DFT results

r²SCAN+rVV10 predicts that ZnCaBaP₂ (Cmc2₁) (absolute temperature 600 K) has a median mean free path of heat-carrying phonons of 18 nm, a v_median of heat-carrying phonons of 2.4 km s⁻¹ and a median relaxation time of heat-carrying phonons of 6.6 ps.
r2SCAN gives Sn₄Ca₃SrO₁₂ (Pm) a second-order elastic constant C11 of 265 GPa, a second-order elastic constant C12 of 103 GPa, a second-order elastic constant C13 of 119 GPa, a second-order elastic constant C22 of 282 GPa, a second-order elastic constant C23 of 102 GPa and a second-order elastic constant C33 of 288 GPa.
r²SCAN+rVV10 gives VNp₂Tl₃Se₆ (C2/m) a Tl 6s PDOS per atom integrated over occupied states of 1.9, an E_F-referenced center of mass of the occupied Tl 6s partial DOS of -5.18 eV, a Tl 6p PDOS per atom integrated over occupied states of 0.9, a Np 6d PDOS per atom integrated over occupied states of 2.1, a Np 5f PDOS per atom integrated over occupied states of 4.1 and an E_F-referenced center of mass of the occupied Np 5f partial DOS of -0.92 eV.
HSE06 predicts that anti-rutile Ti₂N (under biaxial strain of -2% in the (110) plane) has a lowest optical phonon frequency at Γ (imaginary shown as negative) of 59.88 1/cm.
r2SCAN gives Pd₁₃Cu₃S₇ (R3m) an intraband plasma frequency of 2.15 eV, a root-mean-square Fermi velocity of 3.61 ×10⁵ m/s, a ρλ of 38.9 ×10⁻¹⁶ Ω m², a lowest plasma frequency ω_p of 2.11 eV, a maximum plasma frequency of 2.23 eV and a ρ_0λ along the best axis of 36.0 ×10⁻¹⁶ Ω m².
r2SCAN gives SrPuP₂O₈ (C2/m) a valence-band effective DOS at 300 K of 8.9e+20 cm⁻³, a VB1–VB2 splitting in the spin channel of the VBM of 0.09 eV and an energy distance to the opposite-spin VBM of 0.44 eV.
HSE06 predicts that Mn₂Eu₂BaO₇ (Cmcm) has a theoretical single-spin-channel band gap of 4.58 eV.
r2SCAN predicts that Sr2Fe2OSe2F2 (I4/mmm) (at 12 GPa) has a lowest optical phonon frequency at Γ (imaginary shown as negative) of 106.9 1/cm.
r²SCAN+rVV10 gives Al₂Si₂O₉H₄ (Cc) an average volume per atom of 9.5 Å³ per atom. Experiment gives Al2Si2O9H4 (Cc) a volume of 9.63 Å³/atom (diffraction).
r2SCAN predicts that Ni₃Sc (R3̄m) has a d ln M/d ln V of 2.32 and a bulk modulus B of 167 GPa.
r2SCAN gives SrPtGa2 (Cmcm) an incompressibility of 77 GPa.
r²SCAN+U+rVV10 gives CrCsCl₃ (C2/c) an incompressibility of 19 GPa.
r2SCAN gives Ba2Zn2F9 (Pnma) a formation energy per atom of -3.17 eV per atom.
r²SCAN+rVV10 gives PaLi₂Se₃ (Immm) a formation energy per atom of -1.54 eV per atom.
r2SCAN gives Cu₁₅Pd₂Sr₂ (R3̄m) an interband ε_2 at 0.5 eV of 85, an interband ε_2 at 0.75 eV of 44, an interband ε_2 at 1 eV of 28, an interband ε_2 at 1.25 eV of 22, an interband ε_2 at 1.5 eV of 19 and an interband ε_2 at 2 eV of 13.
Boltzmann equation in PET-MAD, on a structure that the potential relaxed and DFT didn't gives MgIn2O4 (Fd-3m) (temperature: 300, grain: 50) an average lattice thermal conductivity at 300 K for a grain size of 50 nm (BTE, machine-learning potential) of 6.88 W/mK.
r²SCAN+rVV10 predicts that BiYOS₂ (P4/nmm) (remark: without LO-TO splitting) has an ω_max(Γ) of 530 1/cm.
rMS-RPBEl predicts that MnMgBa₂O₆ (Fm3̄m) (remark: doubtful: it includes the strain energy of another functional's geometry) has a formation energy per atom of -2.04 eV per atom.
r²SCAN+U gives CeNa₂Cl₅ (Cmcm) a theoretical bandgap of 2.07 eV.
revPBE0 gives α-NaFeO2-type SrHfN2 (R-3m) a theoretical bandgap of 1.89 eV.
r2SCAN gives Zn₄CsAs₃ (P4/mmm) a first-order pressure coefficient of the electronic gap of 22.4 meV/GPa, a theoretical dE_g/d ln V of -0.83 eV, a theoretical a_V (lowest direct gap) of -0.83 eV and a bulk modulus B of 37.1 GPa.
r2SCAN gives CaAl4Si2O11 (Cc) an Al 3p PDOS per atom integrated over occupied states of 0.7, a DOS-weighted average of E − E_VBM over occupied Al 3p states of -4.08 eV, a Si 3p PDOS per atom integrated over occupied states of 0.9, a DOS-weighted average of E − E_VBM over occupied Si 3p states of -5.22 eV, an O 2p PDOS per atom integrated over occupied states of 5.2 and a DOS-weighted average of E − E_VBM over occupied O 2p states of -3.02 eV.
r2SCAN predicts that ZnPtSc₂ (Fm3̄m) has a density of states at the Fermi energy including spin-orbit interaction of 0.47 per eV per atom and a cohesive energy with SOC of 4.55 eV per atom.
r2SCAN predicts that Rh₂Hf₃Si₃ (Cmcm) has a (ρλ)_max (worst transport axis) of 20.8 ×10⁻¹⁶ Ω m².